DFT results

ordered Hf₀.₅Zr₀.₅Si [Amm2] by DFT (PBEsol) => line resistivity at 8 nm linewidth and 300 K (square cross-section) 33.0 μΩ cm
Li₄HCl₃ [Pm3̄m] by PBE+D3(BJ) (remark: doubtful: it includes the strain energy of another functional's geometry) => E_form -1.6 eV/atom
3C-SiC, (110) biaxial strain, ε = +1% by revPBE+D3 => hole effective mass (harmonic mean over directions) 0.504 m_e, strain energy per atom 3.709 meV per atom, mean in-plane stress σ_∥ (positive = tensile) 5.534 GPa [lab value: unstrained SiC (3C, F-43m): hole mass 0.45 m_e]
ThBr2Cl2 [C2/m] by r2SCAN+rVV10 => crystal density 4.63 g/cm3, energy above the convex hull of competing phases 46 meV per atom, atomization energy per atom 4.62 eV/atom
rocksalt TiN (001), 18.8 Å thin film by DFT (LDA) => near-Fermi-level density of states (DOS, window half-width ≈ 0.2 eV) 0.385 states/eV per atom
Si₂OF₆ [C2/m] by r2SCAN+D4 => crystal density 2.42 g/cm3, energy above the convex hull of competing phases -4 meV per atom
Pt₂Al₃ [P3̄m1], at a pressure of 5 GPa by DFT (PBEsol) => mean atomic volume 15 Å³ per atom
alpha-quartz-type BeF₂ by DFT (r2SCAN) (remark: doubtful) => cell parameter a 4.669 angstrom, lattice parameter c 5.135 angstrom, average nearest-neighbor distance ⟨d_NN⟩ 1.546 angstrom [lab value: a = 4.739, c = 5.188 Å (single crystal, 100 K, single-crystal X-ray diffraction)]
CaRh₆P₄ [P6̄m2] by DFT (r2SCAN) => crystal density 8.37 g/cm3, energy above the convex hull of competing phases 41 meV per atom, atomization energy per atom 5.31 eV/atom, electronic DOS g(E_F) 0.47 per eV per atom
orthorhombic SiS₂ [Ibam], uniaxial strain ∥ [100]: +3.6% by MACE-MPA-0+D3(BJ) (machine-learned potential) => mean atomic volume 24 Å³ per atom [lab value: unstrained SiS2 (Ibam): volume 24.65 Å³/atom (diffraction)]
Cs2Mn3Te4 [C222] by r2SCAN+rVV10 => crystal density 5.03 g/cm3, energy above the convex hull of competing phases 6 meV per atom, atomization energy per atom 3.39 eV/atom
MgGeN₂ [P3m1], (0001) biaxial strain, ε = +2% by MACE-MPA-0 (machine-learned potential) => strain energy per atom 8.149 meV per atom, mean in-plane stress σ_∥ (positive = tensile) 5.018 GPa
Be2SiO4 [R-3] by r2SCAN+rVV10 => ε_s 6 [lab value: static permittivity 6.22]
Cs₂TlBiBr₆ [C2/m] by r2SCAN+rVV10 => mean atomic volume 39 Å³ per atom
TiNF [P4/nmm] by r2SCAN+rVV10 => lowest optical phonon frequency ω_opt(Γ) 113 cm⁻¹, highest Γ-point phonon frequency including LO–TO splitting 793 cm⁻¹, average frequency of the IR-active modes 278 cm⁻¹
ordered Rb₀.₅K₀.₅F [P4/mmm] by DFT (PBEsol) => Voigt–Reuss–Hill shear modulus 16.03 GPa, isotropic Young's modulus in the Voigt–Reuss–Hill (VRH) scheme 41.06 GPa, max. Γ phonon freq. (computed cell) 206.4 cm⁻¹, KF–RbF mixing energy (Fm3̄m endmembers as reference) 12.36 meV per atom, ν_VRH 0.281, polycrystalline longitudinal sound velocity 3.988 km s⁻¹
Li₂TiSe₃ [C2/m] by r2SCAN+rVV10 => crystal density 4.39 g/cm3, energy above the convex hull of competing phases -5 meV per atom, atomization energy per atom 4.08 eV/atom
Li2MgZn [F-43m] by PBEsol with the coupling to phonons => electronic specific heat coefficient γ 4.95 mJ/(mol K²)
γ-CuBe by DFT (PBE) => crystal density 6.16 g/cm3, energy above the convex hull of competing phases 3 meV per atom, atomization energy per atom 3.73 eV/atom, electronic DOS g(E_F) 0.25 per eV per atom
antifluorite Li2S [Fm-3m] by GW (G₀W₀@PBE) => theoretical E_g (direct) 6.084 eV
NiTa₃S₆ [P6₃22] by DFT (r2SCAN) => crystal density 7.61 g/cm3, energy above the convex hull of competing phases -10 meV per atom, atomization energy per atom 5.78 eV/atom, electronic DOS g(E_F) 0.25 per eV per atom
Ba₃In₂WO₉ [P3̄m1] by hybrid DFT (HSE06) => net spin moment 0.0 μB per atom
rhombohedral Sb₂Se₃, sheet, 1L by r2SCAN+D3(BJ) => energy of cleavage 0.3 J/m^2
ordered Mg₀.₅Zn₀.₅Se [P3m1] by PET-MAD-S 1.6 (machine-learned potential) => Voigt–Reuss–Hill shear modulus 21.58 GPa, isotropic Young's modulus in the Voigt–Reuss–Hill (VRH) scheme 56.98 GPa, C11 83.25 GPa, C12 38.98 GPa, C13 33.30 GPa, C33 97.32 GPa